First-principles data

When Ca3Cd (Pm-3m, #221) is calculated with HISS, the calculated band-gap energy is 0.00 eV.

When LuSc(BO3)2 (R-3, #148) is calculated with hybrid DFT (HSE06), the calculated band-gap energy is 6.59 eV.

When BaSeBr (Immm) (on the lattice of BaSBr) is calculated with MS1, the calculated band-gap energy is 2.17 eV.

When ZrGeSiN4 (Imma, #74) is calculated with M05, the calculated band-gap energy is 2.44 eV.

We ran hybrid DFT (HSE06) on PbGeI4 (C2/m, #12) and found that its calculated band-gap energy is 2.73 eV.

When Th2S3 (Pnma, #62) is calculated with hybrid DFT (HSE06), the calculated band-gap energy is 0.00 eV.

We ran DFT (r2SCAN) on SrCuGe (I4_1md, #109) and found that its calculated band-gap energy is 0.00 eV.

Experimentally, TeO2 (P41212) has an optical gap of 3.69 eV (from a Tauc plot for an indirect gap, at room temperature, by diffuse reflectance, on a powder). When alpha-TeO2 is calculated with GW (G0W0@r2SCAN), the calculated band-gap energy is 4.56 eV.

We ran DFT (PBEsol) on RbMgP (P4/nmm, #129) and found that its calculated band-gap energy is 1.58 eV.

When Li2ZrF6 (P-31m) is calculated with hybrid DFT (HSE06), the calculated band-gap energy is 9.04 eV.

When Ba2Pd(PO4)2 (C2/m, #12) is calculated with hybrid DFT (HSE06), the calculated band-gap energy is 3.60 eV.

When ReIr5 (Cmmm, #65) ((001) in-plane biaxial strain of +1.5%) is calculated with hybrid DFT (HSE06), the calculated band-gap energy is 0.00 eV.

When a random solid solution of AgRh0.767Ga0.233O2 (R-3m, #166) is calculated with hybrid DFT (HSE06), the calculated band-gap energy is 2.50 eV.

When half-Heusler ZrPtSn is calculated with DD-r2SCANH with spin-orbit coupling, the calculated band-gap energy is 1.24 eV.

When Bi4O5F2 (P2_1, #4) is calculated with DFT (r2SCAN), the calculated band-gap energy is 3.31 eV.

When Y4IrTeSe2 (P2/m) is calculated with hybrid DFT (HSE06), the calculated band-gap energy is 0.00 eV.

When C20H28Se4 (P-1, #2) is calculated with DD-PBE0, the calculated band-gap energy is 3.16 eV.

When GeC (R-3m, #166) ((0001) in-plane biaxial strain of -1.5%) is calculated with HSE12s, the calculated band-gap energy is 0.91 eV.

We ran hybrid DFT (HSE06) on RbAuSe (Cmcm, #63) and found that its calculated band-gap energy is 2.66 eV.

When Sr2Bi2O5 (Pnma, #62) (with r2SCAN cell and atomic positions) is calculated with DD-r2SCANH with spin-orbit coupling, the calculated band-gap energy is 4.05 eV.

When Ca3TaN3 (Cmcm, #63) is calculated with DFT (r2SCAN), the calculated band-gap energy is 0.97 eV.

When CoAsO4 (C2/m, #12) is calculated with PBE0, the calculated band-gap energy is 4.91 eV.

When SnAs2O7 (P2_1/c, #14) is calculated with hybrid DFT (HSE06), the calculated band-gap energy is 4.79 eV.

We ran DFT (r2SCAN) on Cs2NaVClF5 (I4mm, #107) (magnetic moments reversed on every other (110) plane) and found that its calculated band-gap energy is 1.20 eV.

When Y2RuGa2 (C2/m, #12) is calculated with DFT (r2SCAN), the calculated band-gap energy is 0.00 eV.

We ran N12-SX on Mg2MnWO6 (P2_1/c, #14) (moments aligned ferromagnetically) and found that its calculated band-gap energy is 1.56 eV.

When Pb2Zn2S3Te (R3m, #160) (using the Pb2Cd2S3Te cell parameters) is calculated with DFT (PBEsol), the calculated band-gap energy is 0.54 eV.

When CdO (rock-salt, Fm-3m) at ambient pressure is measured, the band gap is 0.8 eV (298 K, indirect). We ran WC on CdO (F-43m) (at 12 GPa) and found that its calculated band-gap energy is 0.00 eV.

We ran HLE16 on K2TiCl2I4 (C2/m, #12) and found that its calculated band-gap energy is 0.85 eV.

When Pb4MgTi2WO12 (I4/mmm, #139) is calculated with hybrid DFT (HSE06), the calculated band-gap energy is 3.08 eV.

When L21 TiCu2Al ((110) biaxial strain, ε∥ = +2%, ε⊥ = 0) is calculated with HISS, the calculated band-gap energy is 0.00 eV.

We ran hybrid DFT (HSE06) on KPaAs2 (R-3m, #166) and found that its calculated band-gap energy is 1.93 eV.